{"compound": "PrRh3B", "space_group": "Pm-3m", "method": "r2SCAN", "field gradient Vzz (Pr) [×10²¹ V/m²]": 0.00, "field gradient Vzz (Rh) [×10²¹ V/m²]": -4.29, "field gradient's asymmetry (Rh)": 0.00, "field gradient Vzz (B) [×10²¹ V/m²]": 0.00}
{"compound": "tetragonal NiRhIrPd", "space_group": "P4mm, no. 99", "method": "r2SCAN", "Neel temperature [K]": 141, "mean field temperature [K]": 175, "magnon bandwidth [meV]": 207}
{"compound": "monoclinic LiTlMg2Cl6", "space_group": "C2/c, no. 15", "method": "r2SCAN+rVV10", "electrons per atom (filled shells, Tl 6s)": 2.0, "band centre from the valence band top (filled shells, Tl 6s) [eV]": -2.80, "electrons per atom (filled shells, Tl 6p)": 0.8, "electrons per atom (filled shells, Cl 3p)": 5.7, "band centre from the valence band top (filled shells, Cl 3p) [eV]": -2.16}
{"compound": "NiAs-type magnesium telluride", "space_group": "P6_3/mmc, no. 194", "method": "r2SCAN+rVV10", "electron mass (in the ab plane) [m_e]": 0.34, "electron mass (along c) [m_e]": 0.24}
{"compound": "LaPd5Si3", "space_group": "Cmcm", "method": "r2SCAN", "calculated band gap [eV]": 0.00}
{"compound": "orthorhombic Sr2SnSbSe5", "space_group": "Cmc2_1, no. 36", "method": "r2SCAN+rVV10", "nearest neighbours (Sn–Se) [Å]": 2.56, "nearest neighbours (Sb–Se) [Å]": 2.61, "nearest neighbours (Sr–Se) [Å]": 3.11}
{"compound": "orthorhombic Ca2MnGaS5", "space_group": "Cmc2_1, no. 36", "system": "600 K", "method": "r2SCAN", "frequency below which heat is carried (50%) [cm-1]": 65, "frequency below which heat is carried (90%) [cm-1]": 171}
{"compound": "MgTiO3", "space_group": "R32", "experiment": "MgTiO3 (geikielite (hexagonal), R-3): refractive index 2.19 (mean index)", "method": "HSE06+BSE", "binding energy of the lowest direct exciton [eV]": 0.749, "energy of the lowest bright exciton [eV]": 2.939, "refractive index at 589 nm with excitons": 2.573}
{"compound": "cubic LiNiZnGa", "space_group": "F-43m, no. 216", "method": "r2SCAN", "energy of formation [eV/atom]": -0.33}
{"compound": "tetragonal Sr2Fe2OSe2F2", "space_group": "I4/mmm, no. 139", "method": "r2SCAN", "mean electron mass [m_e]": 21.00}
{"compound": "BaAg2Au3", "space_group": "Cmcm", "system": "(311) surface", "method": "r2SCAN", "surface energy [J/m2]": 0.70}
{"compound": "triclinic C9H8BrNO2", "space_group": "P-1, no. 2", "method": "r2SCAN+rVV10 shifted to the HSE06 gap", "calculated onset above band gap [eV]": 0.09, "onset of direct absorption at 10 per μm [eV]": 2.85, "direct absorption at 589 nm [per μm]": 0.00, "efficiency of an ideal solar cell 0.5 μm thick by direct absorption [%]": 7.1}
{"compound": "tetragonal LaPd4Al8", "space_group": "I4/mmm, no. 139", "method": "r2SCAN", "width of hyperbolic range [eV]": 0.00, "mean interband ε2 from 800 to 2500 nm": 33}
{"compound": "cubic YFeGa3", "space_group": "Pm-3m, no. 221", "method": "r2SCAN", "states at the Fermi level [per eV per atom]": 0.43}
{"compound": "La2FeTiPN3", "space_group": "P4/nmm", "system": "j: 0.97, double counting: fixed, bands: pbesol, kelvin: 600", "method": "PBEsol+DMFT at 600 K with J = 0.97 eV and a fixed double counting", "magnetic ions' share of the states at the poorer edge of the gap by DMFT, taken as 0 if there is no gap or a wide band sets it [%]": 0.00}
{"compound": "hcp Hf", "space_group": "P63/mmc", "method": "r2SCAN", "mean on site force constant (Hf) [N/m]": 129}
{"compound": "orthorhombic La2NCl3", "space_group": "Ibam, no. 72", "method": "r2SCAN", "electrons per atom (filled shells, Cl 3p)": 5.4, "band centre from the valence band top (filled shells, Cl 3p) [eV]": -2.80}
{"compound": "Ag(111) on SrMoO4(001) (scheelite structure)", "method": "r2SCAN+rVV10", "remark": "this method failed a lab check: a work of adhesion's change between two substrates", "work of separation [J/m²]": 0.51, "work of adhesion (at most twice the metal's surface energy) [J/m²]": 0.51, "contact angle [degrees]": 126}
{"compound": "B2 TiRu", "space_group": "Pm-3m", "experiment": "volume 14.47 Å³/atom (diffraction)", "method": "r2SCAN", "volume [Å³/atom]": 14.5}
{"compound": "MgLaAuGa", "space_group": "F-43m", "method": "SCAN", "volume [Å³/atom]": 22.4}
{"compound": "rhombohedral ScNb3Fe8", "space_group": "R3m, no. 160", "method": "r2SCAN", "elastic constant (C11) [GPa]": 289, "elastic constant (C12) [GPa]": 97.1, "elastic constant (C13) [GPa]": 85.9, "elastic constant (C33) [GPa]": 287, "elastic constant (C44) [GPa]": 86.8, "elastic constant (C14) [GPa]": -10.7}
{"compound": "monoclinic Na2CrCl4", "space_group": "P2_1/c, no. 14", "method": "r2SCAN+U", "quadrupole coupling size (Cr) [MHz]": 19.5, "highest NQR line (Cr) [MHz]": 9.75}
{"compound": "trigonal In2GaN3", "space_group": "P-3m1, no. 164", "system": "under 10 GPa", "method": "r2SCAN", "remark": "without LO-TO splitting", "top optical phonon [cm-1]": 625}
{"compound": "Hf5Mn3", "space_group": "P4/mmm", "method": "PET-OMat-S (machine-learned potential)", "volume [Å³/atom]": 17.4}